| compound | space group | method | result | observed |
|---|---|---|---|---|
| LaIrSi | P2$_1$3, No. 198 | DFT (r2SCAN) | ω$_p$ 2.5 eV; RMS Fermi speed 0.43 ×10⁶ m/s; electron–phonon coupling-weighted log-average phonon energy ħω_log 11 meV; λ-weighted rms phonon frequency √⟨ω²⟩ 19 meV; λ⟨(ħω)²⟩ 110 meV²; phonon energy ħω where cumulative λ(ω) reaches λ/2 10 meV | - |
| MnP-type PdSi | - | DFT (r2SCAN) | plasma frequency along the a axis 6.1 eV; Drude plasma frequency along b 5.3 eV; ω$_p$ (E ∥ c) 4.9 eV | - |
| Ru$_2$Si | Pnma, No. 62 | DFT (r2SCAN) | ω$_p$ 3.6 eV; RMS Fermi speed 0.31 ×10⁶ m/s; electronic density of states N(E$_F$) for both spin directions 0.70 per eV per atom; electron-phonon coupling strength 0.45; electron–phonon transport coupling constant λ$_{tr}$ 0.46; phonon energy ħω where cumulative λ$_{tr}$(ω) reaches λ$_{tr}$/2 20 meV | - |
| ZrNbB$_4$ | P6/mmm, No. 191 | DFT (r2SCAN) | ω$_p$ 7.0 eV; RMS Fermi speed 0.90 ×10⁶ m/s; electronic density of states N(E$_F$) for both spin directions 0.22 per eV per atom; electron-phonon coupling strength 0.37; electron–phonon transport coupling constant λ$_{tr}$ 0.37; phonon energy ħω where cumulative λ$_{tr}$(ω) reaches λ$_{tr}$/2 29 meV | - |
| SrPd$_4$B | Pnma, No. 62 | DFT (r2SCAN) | ω$_p$ 3.3 eV; RMS Fermi speed 0.51 ×10⁶ m/s; electron–phonon coupling-weighted log-average phonon energy ħω_log 15 meV; λ-weighted rms phonon frequency √⟨ω²⟩ 26 meV; λ⟨(ħω)²⟩ 140 meV²; phonon energy ħω where cumulative λ(ω) reaches λ/2 13 meV | - |
| 1T-PdTe$_2$ | - | PBEsol + SOC | ω$_p$ 5.3 eV; RMS Fermi speed 0.71 ×10⁶ m/s; electronic density of states N(E$_F$) for both spin directions 0.52 per eV per atom; electron-phonon coupling strength 0.52; electron–phonon transport coupling constant λ$_{tr}$ 0.53; phonon energy ħω where cumulative λ$_{tr}$(ω) reaches λ$_{tr}$/2 11 meV | plasma energy = 4.5 eV (in the basal plane, 10 K, infrared reflectivity), electron–phonon coupling constant = 0.59 (polycrystal, by McMillan's formula, McMillan formula with mu* = 0.13) |
| EuRhSi$_3$ | I4mm, No. 107 | DFT (PBEsol) | ħω_p for each spin channel 2.1 eV; density of states at the Fermi level per spin 0.25 per eV per atom; spin-resolved e–ph coupling parameter, either spin 0.19; λ$_{tr}$ (each spin) 0.21 | - |
| YZnSn | P63/mmc | DFT (r2SCAN) | plasma frequency along the a axis 2.4 eV; ω$_p$ (E ∥ c) 1.6 eV | - |
| ScCuSi | Pnma, No. 62 | DFT (r2SCAN) | ω$_p$ 2.1 eV; RMS Fermi speed 0.29 ×10⁶ m/s; electronic density of states N(E$_F$) for both spin directions 0.30 per eV per atom; electron-phonon coupling strength 0.19; electron–phonon transport coupling constant λ$_{tr}$ 0.20; phonon energy ħω where cumulative λ$_{tr}$(ω) reaches λ$_{tr}$/2 24 meV | - |
| Zr$_2$CuSb$_3$ | P$\bar{4}$m2, No. 115 | DFT (r2SCAN) | plasma frequency along the a axis 4.2 eV; ω$_p$ (E ∥ c) 1.7 eV | - |
| YbMgGa$_4$ | P$\bar{6}$m2, No. 187 | PBEsol + SOC | ω$_p$ 3.1 eV; RMS Fermi speed 0.44 ×10⁶ m/s; electron–phonon coupling-weighted log-average phonon energy ħω_log 13 meV; λ-weighted rms phonon frequency √⟨ω²⟩ 16 meV; λ⟨(ħω)²⟩ 45 meV²; phonon energy ħω where cumulative λ(ω) reaches λ/2 13 meV | - |
| SmRhSn | P$\bar{6}$2m, No. 189 | DFT (r2SCAN) | ω$_p$ 3.3 eV; RMS Fermi speed 0.31 ×10⁶ m/s; electronic density of states N(E$_F$) for both spin directions 0.93 per eV per atom; electron-phonon coupling strength 0.85; electron–phonon transport coupling constant λ$_{tr}$ 0.88; phonon energy ħω where cumulative λ$_{tr}$(ω) reaches λ$_{tr}$/2 12 meV | - |